Nb4SnC2P (space group P-6m2)
functional: DFT-PBEsol
lowest zone-center optical phonon frequency (negative if imaginary): 86.64 cm-1
ρ_ph(300 K) in the ab plane: 16.34 μΩ cm
phonon-limited resistivity along the c axis at 300 K: 43.68 μΩ cm
electron-phonon interaction constant lambda: 0.435
electronic mean free path at T = 300 K: 6.412 nm

PbS (lead sulphide) (space group I4/mmm)
functional: DFT-HSE06
calculated band-gap energy: 0.86 eV
lab value: PbS (Fm-3m): band gap 0.41 eV (bulk)

zinc-blende gallium(III) phosphide (space group F-43m), Mg substituting for Ga next to Mg substituting for Ga
functional: DFT-HSE06
net magnetic moment of the defect with charge -1: 1 Bohr magnetons
net magnetic moment of the defect with charge -2: 0 Bohr magnetons

C26H24N2O4 (space group P-1)
functional: r2SCAN+rVV10 shifted to the HSE06 gap
refractive index at 43° from [001] at a wavelength of 589 nm: 1.52
index of refraction at 10° to the a-axis for a wavelength of 589 nm: 1.92
refractive index n at 33° from [010] (λ = 589 nm): 1.99

diamond cubic Si (space group Fd-3m), Sn on Si's site next to a vacancy of Si
functional: DFT-HSE06
charge-state transition level (0/+) referenced to the VBM: 0.22 eV
donor ionization energy (0/+): 0.92 eV
acceptor ionization energy (-/0): 0.68 eV
charge-state transition level (-/0) under the CBM: 0.46 eV
charge-state transition level (2-/-) referenced to the VBM: 0.95 eV
charge-state transition level (2-/-) under the CBM: 0.20 eV

Na2O2 (space group P-62m)
functional: HSE06+D3
mean atomic volume: 11.6 Å^3/atom
lab value: volume 12.48 Å³/atom (diffraction)

intermetallic Hf3Pd4Bi4 (space group I-42m)
functional: DFT-r2SCAN
static ε_r: 24.9

HfOS (hafnium oxysulfide) (space group P2_13), uniaxial strain ε = +3% along [001]
functional: DFT-r2SCAN
static ε_r: 15.7

gold indium germanide AuIn6Ge2 (space group P-62m)
functional: DFT-r2SCAN
reflectance at 450 nm: 81 %
reflectance at 550 nm: 80 %
reflectance at 633 nm: 79 %
reflectance at 650 nm: 79 %

YSi2NbO8 (space group I-4m2)
functional: DFT-PBEsol
lowest zone-center optical phonon frequency (negative if imaginary): 109.9 cm-1
mean electronic dielectric constant ε_∞: 4.506
direction-averaged lattice contribution to the thermal conductivity at 300 K: 12.71 W/m·K
300 K lattice thermal conductivity (LTC) transverse to the c axis: 12.06 W/m·K
κ_ph ∥ c at 300 K: 14.00 W/m·K
average lattice thermal conductivity of the isotopically pure crystal at 300 K: 12.73 W/m·K

intermetallic YCu2Zn2 (space group P4/nmm)
functional: DFT-r2SCAN
average net Bader charge per Y atom: 1.73 e
average net Bader charge per Cu atom: -0.59 e
average net Bader charge per Zn atom: -0.28 e

intermetallic Mo2WAl (space group P4/mmm)
functional: DFT-PBEsol
lowest zone-center optical phonon frequency (negative if imaginary): 138.1 cm-1

intermetallic TaMo3Fe8 (space group P3m1)
functional: DFT-r2SCAN
Drude plasma energy ħΩ_p: 2.60 eV
√⟨v_F²⟩: 2.42 ×10⁵ m/s
bulk resistivity × electron mean free path: 18.8 ×10⁻¹⁶ Ω m²
lowest plasma frequency ω_p: 2.51 eV
highest plasma frequency ω_p in any direction: 2.64 eV
resistivity–mean free path product along the best axis: 18.4 ×10⁻¹⁶ Ω m²

Y3In3TiS8 (space group R-3m)
functional: r2SCAN+rVV10
average net Bader charge per Y atom: 1.99 e
average net Bader charge per In atom: 0.75 e
average net Bader charge per Ti atom: 1.87 e
average net Bader charge per S atom: -1.26 e

MgF2(110) deposited on ScPO4(100)
functional: r2SCAN+rVV10 with HSE06 band edges
valence band offset (MgF2 relative to ScPO4): -1.64 eV
conduction band offset (MgF2 relative to ScPO4): 1.29 eV

hafnium zirconium oxide Hf3ZrO8 (space group P1)
functional: DFT-r2SCAN
energy above hull (E_hull): 20 meV/atom
cohesive energy E_c: 7.73 eV/atom
density: 9.33 g/cm^3
formation energy per atom including spin-orbit coupling: -3.763 eV/atom

Tl3(SO4)F (space group P-43m)
functional: DFT-HSE06
calculated smallest direct gap: 4.27 eV
calculated electronic band gap E_g with SOC included: 3.27 eV
calculated smallest same-k valence-to-conduction gap with SOC: 4.06 eV

RbLi3(NO3)4 (space group R32)
functional: DFT-r2SCAN
conduction-band effective mass parallel to the ab plane: 3.0 mₑ
effective electron mass in the c direction: 4.8 mₑ

V2TaNbO8 (space group Immm)
functional: DFT-r2SCAN
mean atomic volume: 11.0 Å^3/atom

MgTi2Ir2CuAl2 (space group P-4m2)
functional: DFT-r2SCAN
ρλ figure of merit along the worst transport axis: 24.6 ×10⁻¹⁶ Ω m²

lithium tantalum niobium oxide Li2TaNbO6 (space group R3), F substituting for O, on the 9b lattice site at 0.05, 0.34, 0.78
functional: DFT-HSE06
remark: further charges may be stable
charge-state transition level (0/+) referenced to the VBM: 4.44 eV
donor ionization energy (0/+): 0.71 eV

bismuth titanium sulfide BiTi4S8 (space group C2)
functional: DFT-r2SCAN
Bi 6s orbital occupancy per atom: 1.9
occupied Bi 6s band centre relative to the VBM: -11.37 eV
Bi 6p orbital occupancy per atom: 2.0
Ti 3d orbital occupancy per atom: 2.7
occupied Ti 3d band centre relative to the VBM: -3.06 eV
S 3p orbital occupancy per atom: 4.7

InSeH (space group Pm)
functional: DFT (LDA)
remark: doubtful: it relaxed to a cell whose proportions differ from the given one's by over 8%
average electron effective mass: 0.21 mₑ

intermetallic PtZn4 (space group Im-3m), (111) facet
functional: DFT-r2SCAN
surface energy: 1.19 J/m2

B2 LaHg, (100) facet, terminated by a half layer of Hg over La
functional: DFT-r2SCAN
vacuum work function: 3.66 eV

intermetallic FePt3Ga (space group C2/c)
functional: DFT-r2SCAN
Fe 3d orbital occupancy per atom: 6.4
occupied Fe 3d band center relative to the Fermi level: -3.95 eV
Pt 5d orbital occupancy per atom: 9.0
occupied Pt 5d band center relative to the Fermi level: -3.65 eV
Ga 4s orbital occupancy per atom: 1.2
occupied Ga 4s band center relative to the Fermi level: -7.85 eV

La2OSeF2 (space group P6_3/m), temperature: 300 K
functional: DFT-r2SCAN
median phonon mean free path for heat conduction: 25 nm
median phonon group velocity (heat-carrying modes): 2.1 km/s
median phonon lifetime (heat-carrying modes): 11 ps

SiGe (space group P-6m2)
functional: PET-OMat-S (machine-learned potential)
lowest zone-center optical phonon frequency (negative if imaginary): 66.71 cm-1

LaYIr2P2O2 (space group P4mm), S substituting for P (site 1 of 2), 1 of 8 replaced
functional: DFT-PBEsol
substitutional energy: 0.88 eV

HoHTe (space group P-6m2)
functional: DFT-r2SCAN
remark: 4f levels left out
energy above hull (E_hull): 0.0 meV/atom
density: 8.49 g/cm^3
formation energy per atom including spin-orbit coupling: -1.321 eV/atom

intermetallic Y3Pd3Ga8 (space group Immm)
functional: DFT-r2SCAN
reflectance at 450 nm: 55 %
reflectance at 550 nm: 58 %
reflectance at 633 nm: 59 %
reflectance at 650 nm: 59 %

lanthanum platinum germanide LaPtGe (space group I4_1md)
functional: DFT-r2SCAN
phonon contribution to the Helmholtz free energy (T = 50 K): 20 meV/atom
phonon contribution to the Helmholtz free energy (T = 100 K): 13 meV/atom
phonon contribution to the Helmholtz free energy (T = 200 K): -16 meV/atom
phonon contribution to the Helmholtz free energy (T = 298 K): -56 meV/atom
phonon contribution to the Helmholtz free energy (T = 600 K): -222 meV/atom
phonon contribution to the Helmholtz free energy (T = 1000 K): -503 meV/atom